First-principles data

Compound; Symmetry; Case; Theory; Remark; Result; expt.
Sr4Au3Al; Pmm2; -; r²SCAN; metallic, and in good metals electrons carry most of the heat; "bulk over shear modulus 2.55; longitudinal sound speed 2.91 km/s; transverse sound speed 1.48 km/s; mean sound speed 1.66 km/s; Debye temperature 158 K; minimum lattice thermal conductivity 0.33 W/(m K)"; -
TlAsO2; Cc; -; r2SCAN+rVV10; -; mean electron effective mass 0.52 m_e; -
Mn2FePt; I-4m2; -; r²SCAN; -; volume 13.8 Å³/atom; -
Na3Co(CO3)(PO4); P21; -; r2SCAN+U and HSE06; -; static dielectric constant 6.8; -
NbIrGe; Pnma; -; r²SCAN; -; "elastic constant (C44) 96.4 GPa; elastic constant (C55) 117 GPa; elastic constant (C66) 121 GPa"; -
Sr2CdPAs; P21/m; -; r²SCAN; -; hole mass (harmonic mean over directions) 0.256 m_e; -
GaN; P42/mnm; -; r²SCAN; -; "hole mass (harmonic mean over directions) 0.880 m_e; shear modulus (Hill average) 88.81 GPa; Young's modulus (Hill average) 229.7 GPa; elastic constant C11 257.9 GPa; elastic constant C12 143.4 GPa"; "GaN (P63mc): shear modulus 123 GPa (isotropic average of measured elastic constants), Young's modulus 295 GPa (nanoindentation); GaN (wurtzite, P63mc): hole mass 0.8 m_e"
Sn2PtS4Se2; C2/m; +0.5% biaxial strain in the (100) plane; PET-OMat-S+D3(BJ) (machine-learned potential); without LO-TO splitting; highest zone-center phonon frequency 324 cm-1; -
C9H10HoN3O9; P-1; -; r2SCAN+rVV10; 4f levels left out; "energy above hull 152 meV/atom; density 2.51 g/cm³"; -
BaLuTe2; P4/mmm; -; MACE-MPA-0 (machine-learned potential); -; lowest optical phonon at the zone centre (negative if imaginary) -29.10 cm⁻¹; -
InAl2B2N5; Imm2; -; HSE; -; lowest optical phonon at the zone centre (negative if imaginary) 139.4 cm⁻¹; -
Ba4GeSiS8; Pmc21; -; r2SCAN+rVV10; -; "electrons per atom (filled shells, Ba 5p) 6.0; band centre from the valence band top (filled shells, Ba 5p) -12.05 eV; electrons per atom (filled shells, Ge 4s) 1.1; band centre from the valence band top (filled shells, Ge 4s) -10.09 eV; electrons per atom (filled shells, Ge 4p) 2.3; electrons per atom (filled shells, Si 3p) 2.3"; -
W4MoCr; P4/mmm; -; r²SCAN; -; resistivity times mean free path along worst axis 8.88 ×10⁻¹⁶ Ω m²; -
Ta2CTe2; P-3m1; -; r2SCAN+rVV10; -; bulk modulus 64 GPa; -
chalcopyrite CaGeN2 (110)/rhombohedral Sb2Te3 (0001) interface; -; -; r2SCAN+rVV10 with HSE06 band edges; -; "valence offset (film less substrate) -0.501 eV; conduction offset (film less substrate) 3.30 eV"; -
Ba2ScPd7P3; I-4m2; -; r²SCAN; -; "electrons per atom (filled shells, P 3p) 4.0; band centre from the Fermi level (filled shells, P 3p) -3.33 eV"; -
cubic SrF2 (110)/cubic Mg3NF3 (100) stack; -; -; r2SCAN+rVV10; -; "work of separation 0.817 J/m²; shortest distance across 1.97 Å; interface dipole -0.768 eV"; -
Hg3GeS2F6; P-3m1; -; r2SCAN+rVV10 shifted to the HSE06 gap; -; "onset of direct absorption at 1 per μm 4.56 eV; calculated onset above band gap 0.35 eV; onset of direct absorption at 10 per μm 4.91 eV; direct absorption at 589 nm 0.00 per μm; efficiency of an ideal solar cell 0.5 μm thick by direct absorption 0.0 %"; -
Ti3InB4; P-6m2; -; BEEF-vdW; -; net magnetic moment 0.00 μB/atom; -
Zn4MnSe5; R3m; -; r²SCAN; -; mean electron effective mass 0.16 m_e; -
MnPd4Bi; C2/m; -; r2SCAN with spin–orbit coupling; -; "magnetic anisotropy constant 0.55 MJ/m³; magnetic anisotropy energy 0.34 meV per magnetic atom"; -
CdSn2Se3; Immm; -; SOGGA; -; density of states within about 0.2 eV of the Fermi level 0.122 states/eV per atom; -
KV4O10; Cmcm; -; PBE+D3; -; volume 13.3 Å³/atom; volume 13.26 Å³/atom (diffraction)
monazite-type LaVO4; -; Zr substitutional on La (Zr_La), in the growth that favours it most; r2SCAN with HSE06 band edges; further charges may be stable; "formation energy with Fermi level at valence band top (charge +1) -1.95 eV; formation energy with Fermi level at valence band top (charge 0) 1.98 eV"; -